Simulation summary

Crystal	Symmetry	System	expt.	Functional	Result
B2 TiPt	No. 221	-	volume 16.26 Å³/atom (diffraction)	DFT-r2SCAN	atomic volume 15.8 Å³ per atom
Mg2B24C	P-4n2	(100) surface, ending in 2 B over 2 B and B and, on the other side, ending in Mg2C over 2 B	-	DFT-r2SCAN	surface energy averaged over both terminations 2.94 J/m2; energy of occupied surface states above the valence band maximum 0.65 eV; surface LUMO depth below the bulk conduction band minimum 1.70 eV; mean tensile surface stress τ (in-plane average) -0.4 N/m
Sc2Te3	No. 148	calculated at 600 K	-	r²SCAN+rVV10	wavenumber below which modes carry 50% of the heat in a polycrystal with 100 nm grains 45 cm^-1; wavenumber below which modes carry 90% of the heat in a polycrystal with 100 nm grains 96 cm^-1
Ni2BeSi	No. 225	-	-	DFT-r2SCAN	root mean square Fermi velocity 7.38 10⁵ m/s; ωp,a 7.58 eV; ωp,b 7.58 eV; ħω_p,c 7.58 eV